First-principles data

| crystal | symmetry | case | method | remark | result | measured |
|---|---|---|---|---|---|---|
| Y2CoSn2 | C2/m | - | r2SCAN | - | number of electrons in occupied 4d states per Y atom 2.1; centroid of the occupied Y 4d PDOS (E<sub>F</sub> = 0) -2.03 eV; number of electrons in occupied 3d states per Co atom 7.9; centroid of the occupied Co 3d PDOS (E<sub>F</sub> = 0) -1.83 eV; number of electrons in occupied 5s states per Sn atom 1.4; centroid of the occupied Sn 5s PDOS (E<sub>F</sub> = 0) -7.78 eV | - |
| chalcopyrite cadmium germanium diphosphide | - | - | r2SCAN | without LO-TO splitting | highest phonon wavenumber at q = 0 (without LO–TO splitting) 383 cm⁻¹ | - |
| Sr<sub>2</sub>ZnZrS<sub>5</sub> | Cmc2<sub>1</sub> | holes | r2SCAN + SOC | The undoped crystal's own electrons and holes change the coefficient by 10 μV/K or more up to 10¹⁸ per cm³ at 900 K, and the second set's often at heavier doping and lower temperature too. Those values hang on the gap, and on giving electrons and holes the same relaxation time. r2SCAN usually makes a gap too narrow. HSE06 gives these bands a gap of 1.73 eV | 300 K Seebeck coefficient when doped to 1e+18 carriers per cubic centimeter 515 uV/K; 300 K Seebeck coefficient when doped to 1e+19 carriers per cubic centimeter 322 uV/K; 300 K Seebeck coefficient when doped to 1e+20 carriers per cubic centimeter 162 uV/K | - |
| Sc<sub>3</sub>Mg<sub>4</sub>In | Immm | - | r2SCAN | - | ρλ product along the least favorable axis 36.1 ×10⁻¹⁶ Ω m² | - |
| Mg3Sb2 | P-3m1 | Fe on Mg's site, site 2d at 1/3 2/3 0.37, in the growth that favours it most | r2SCAN+rVV10 with HSE06 band edges | further charges may be stable | defect formation energy at the valence band maximum (q = +1) 1.04 eV; defect formation energy at the valence band maximum (q = 0) 1.12 eV; defect formation energy at the valence band maximum (q = -1) 1.64 eV | - |
| MoAg2Co | Cmcm | - | PBEsol | - | volume per atom 14.8 A^3/atom | - |
| hexagonal Ru(10-11) on zircon-type HfSiO<sub>4</sub>(110) | - | - | r2SCAN+rVV10 | - | shortest interatomic distance across the interface 2.05 angstrom; dipole-induced potential shift at the interface 0.0748 eV | - |
| YMgScSe4 | Imma | - | r2SCAN+rVV10 | - | bulk elastic modulus 61 GPa | - |
| K<sub>2</sub>LiPuBr<sub>6</sub> | P2<sub>1</sub>/c | - | r2SCAN+U | - | ΔH<sub>f</sub> -1.96 eV/atom | - |
| Ba<sub>2</sub>YAuO<sub>6</sub> | Fm-3m | - | r2SCAN | - | highest phonon frequency ω<sub>max</sub> 751 cm⁻¹; arithmetic mean of the phonon frequencies 293 cm⁻¹; T<sub>D</sub> derived from the average phonon frequency 562 K; widest gap in the phonon density of states 221 cm⁻¹; ZPVE 54.5 meV/atom; specific heat at constant volume at 298 K 0.312 kJ/(kg K) | - |
| Ag4BiF10 | I4/m | - | HSE06 | - | computed energy gap 0.00 eV | - |
| BaSb<sub>2</sub>Te<sub>4</sub> | Fdd2 | - | r2SCAN+rVV10 | - | convex hull distance ΔE<sub>hull</sub> 93 meV/atom; cohesive energy E<sub>c</sub> 3.15 eV/atom; ρ<sub>calc</sub> 5.81 g/cm3; formation energy with SOC -0.600 eV/atom | - |
| MgSe<sub>2</sub>O<sub>5</sub> (magnesium diselenite) | Pbcn | Cl at the O position, 4c site at fractional coordinates (0, 0.43, 0.25), growth optimized for forming this defect | r2SCAN with HSE06 band edges | further charges may be stable | defect formation energy at the valence band maximum (q = +1) 0.27 eV; defect formation energy at the valence band maximum (q = 0) 2.74 eV; defect formation energy at the valence band maximum (q = -1) 5.30 eV | - |
| Mg<sub>3</sub>Ni<sub>5</sub>O<sub>8</sub> | R-3m | Cu at the Ni position (site 1 of 3), 1/10 substitution | PBEsol | not the ground state; doubtful: the moment doesn't fit the electron count, so bands are partly filled on this k-mesh | electronic DOS in a window of about ±0.4 eV centered on the Fermi energy 0.210 states/eV per atom; electron spin polarization in an energy window around E<sub>F</sub> -14.35 %; total spin magnetic moment of the cell 16.34 μ_B; largest local spin magnetic moment μ<sub>spin</sub> 1.564 μ_B | - |
| Ag<sub>2</sub>BiSbSe<sub>4</sub> | Imma | - | r2SCAN | - | hole mass parallel to the c-axis 0.19 m_0; effective hole mass parallel to b 0.67 m_0; effective mass of holes in the a direction 0.87 m_0 | - |
| MoRh<sub>5</sub>In<sub>4</sub> | P4/mmm | - | r2SCAN | - | orbital-resolved DOS at E<sub>F</sub> for Mo 4d (eV⁻¹ per Mo atom) 1.18; orbital-resolved DOS at E<sub>F</sub> for Rh 4d (eV⁻¹ per Rh atom) 0.46; orbital-resolved DOS at E<sub>F</sub> for In 5s (eV⁻¹ per In atom) 0.026; orbital-resolved DOS at E<sub>F</sub> for In 5p (eV⁻¹ per In atom) 0.16 | - |
| CaAuIn2 | Cmcm | - | HSE06 | - | computed energy gap 0.00 eV | band gap = 0 eV (metallic, no gap) |
| La5Ni2Cu5 | C2/m | - | r2SCAN | - | ρ<sub>calc</sub> 7.00 g/cm3; formation energy ΔE<sub>cp</sub> relative to the most competing phases 46 meV/atom; cohesive energy E<sub>c</sub> 4.20 eV/atom; density of states at the Fermi energy 0.76 per eV per atom | - |
| BaMg(SO<sub>4</sub>)<sub>2</sub> | R-3 | holes | r2SCAN + SOC | The holes are so heavy that they may hop rather than move in bands, which the calculation assumes | 300 K Seebeck coefficient when doped to 1e+18 carriers per cubic centimeter 735 uV/K; 300 K Seebeck coefficient when doped to 1e+19 carriers per cubic centimeter 537 uV/K; 300 K Seebeck coefficient when doped to 1e+20 carriers per cubic centimeter 342 uV/K; 300 K Seebeck coefficient when doped to 1e+21 carriers per cubic centimeter 162 uV/K | - |
| Pb<sub>2</sub>Bi<sub>2</sub>Se<sub>5</sub> | P-3m1 | - | r2SCAN+rVV10 | - | single-layer electron affinity 4.97 eV; geometric thickness of one layer (without vdW radii) 14.17 angstrom; single-layer strain on separation from the parent crystal -0.3 %; layer-to-layer distance in the crystal 16.88 angstrom; shortest interlayer contact distance d<sub>min</sub> 3.67 angstrom | - |
| Mg3Cu4 | I4/mmm | - | r2SCAN | - | imaginary part of the interband dielectric function at 0.5 eV 70; imaginary part of the interband dielectric function at 0.75 eV 34; imaginary part of the interband dielectric function at 1 eV 16; imaginary part of the interband dielectric function at 1.25 eV 7.5; imaginary part of the interband dielectric function at 1.5 eV 5.4; imaginary part of the interband dielectric function at 2 eV 16 | - |
| NaAl(CO<sub>3</sub>)(OH)<sub>2</sub> (sodium aluminum hydroxycarbonate) | Imma | - | r2SCAN | - | C44 17.9 GPa; C55 28.6 GPa; C66 10.3 GPa | - |
| Zn<sub>2</sub>Pt<sub>2</sub>SnO<sub>8</sub> | Cmc2<sub>1</sub> | - | r2SCAN | - | magnetic moment per atom 0.00 Bohr magnetons per atom | - |
| Sr<sub>2</sub>CeHfAs<sub>4</sub> | P2/m | - | r2SCAN+rVV10 | - | convex hull distance ΔE<sub>hull</sub> 14 meV/atom; cohesive energy E<sub>c</sub> 4.81 eV/atom; ρ<sub>calc</sub> 6.26 g/cm3; formation energy with SOC -1.416 eV/atom | - |
| γ-MnO2 | C2/m | - | r2SCAN+U | - | effective mass m<sub>n</sub>* for electrons 39° away from the a axis 0.79 m_0; electron effective mass m<sub>e</sub>* along the b direction 1.1 m_0; effective mass of electrons at an angle of 39° to the normal of the ab plane 1.3 m_0 | - |
| Ta<sub>2</sub>Nb<sub>3</sub>Mo<sub>3</sub> | Immm | - | r2SCAN | - | number of electrons in occupied 5d states per Ta atom 4.0; centroid of the occupied Ta 5d PDOS (E<sub>F</sub> = 0) -1.88 eV; number of electrons in occupied 4d states per Nb atom 4.2; centroid of the occupied Nb 4d PDOS (E<sub>F</sub> = 0) -2.02 eV; number of electrons in occupied 4d states per Mo atom 5.3; centroid of the occupied Mo 4d PDOS (E<sub>F</sub> = 0) -1.94 eV | - |
| ScNiRuIn | Pmmm | - | r2SCAN | - | optical absorption per unit volume of a small spherical particle in water between 400 and 700 nm 16 μm²/μm³; optical absorption per unit volume of a small spherical particle in water between 700 and 1350 nm 4.2 μm²/μm³ | - |
| NbReSSe<sub>3</sub> | P3m1 | - | r2SCAN+D3(BJ) | doubtful: the cells may be in different spin or electronic states, so their differences needn't come from the stated change | magnetic moment per atom 0.17 Bohr magnetons per atom | - |
| Y<sub>2</sub>Pt<sub>9</sub>Al<sub>16</sub> | Immm | - | r2SCAN | - | reflectance at a wavelength of 450 nm 44 %; reflectance at a wavelength of 550 nm 50 %; reflectance at a wavelength of 633 nm 54 %; reflectance at a wavelength of 650 nm 55 % | - |
| CaV<sub>4</sub>CoInSi | Pmma | - | r2SCAN | - | maximum local moment m<sub>max</sub> 1.25 μ_B; magnetization 0.01 T; abs((N_↑ − N_↓)/(N_↑ + N_↓)) at E<sub>F</sub> 5 % | - |
| MgCu2Ga4 | C2/m | - | r2SCAN | - | optical absorption per unit volume of a small spherical particle in water between 400 and 700 nm 7.9 μm²/μm³; optical absorption per unit volume of a small spherical particle in water between 700 and 1350 nm 2.4 μm²/μm³ | - |
| C12H10Cl2ZnN2O4 | P-1 | +3% uniaxial strain along [100], other dimensions held | rVV10 | - | energy relative to the unstrained structure 0.896 meV/atom; axial stress under uniaxial loading (tensile positive) 0.855 GPa | - |